CaAg2C4N4 in P2/m
functional: DFT (r2SCAN)
theoretical energy band gap: 2.5 eV

C15 Mo2Zr, external pressure of 5 GPa
functional: DFT (LDA)
theoretical energy band gap: 0.0 eV
experiment: Mo2Zr (Laves, Fd-3m) at ambient pressure: band gap = 0 eV (a metal, no gap)

Al8In2P5Sb5 in Cm
functional: DFT (r2SCAN)
theoretical energy band gap: 0.7 eV

Tl3Gd in Pm-3m
functional: DFT (r2SCAN)
theoretical energy band gap: 0.0 eV

SnSi5 in P3m1
functional: hybrid DFT (HSE06)
theoretical energy band gap: 0.6 eV

BeRu2Nb in Fm-3m
functional: DFT (PBE)
theoretical energy band gap: 0.0 eV

Ag2In2SiSe6 in Cc
functional: hybrid DFT (HSE06)
theoretical energy band gap: 1.4 eV
experiment: optical gap = 1.68 eV (single crystal, 300 K)

W2Ta in I4/mmm
functional: DFT (r2SCAN)
theoretical energy band gap: 0.0 eV

SnTi2O5 in Pmmn
functional: hybrid DFT (HSE06)
theoretical energy band gap: 2.6 eV

LiGaSe2 in I-42d, (110) surface, 10.4 Å film
functional: HSE06@PBE
theoretical energy band gap: 3.3 eV
experiment: bulk LiGaSe2 (I-42d): band gap = 3.4 eV (powder, optical band gap)

antifluorite Li2Se in Fm-3m, +1% isotropic strain within the (001) plane
functional: DFT (LDA)
theoretical energy band gap: 2.7 eV

ZnSiN2 in R-3m, +1% isotropic strain within the (11-20) plane
functional: PBE+D3+U
theoretical energy band gap: 2.5 eV

Zn2SeTe in P-4m2
functional: DFT (PBEsol)
theoretical energy band gap: 0.9 eV
experiment: ZnSe0.5Te0.5 (alloy, F-43m): band gap = 2.3 eV

AlIn2P2As in I-4m2, lattice fixed to that of In2GaP2As
functional: hybrid DFT (HSE06)
theoretical energy band gap: 1.7 eV

Ca2PBr in R-3m, on the lattice of Ca2PI
functional: HSE06@PBE
theoretical energy band gap: 2.6 eV

elpasolite ScNaK2F6
functional: hybrid DFT (HSE06)
theoretical energy band gap: 9.2 eV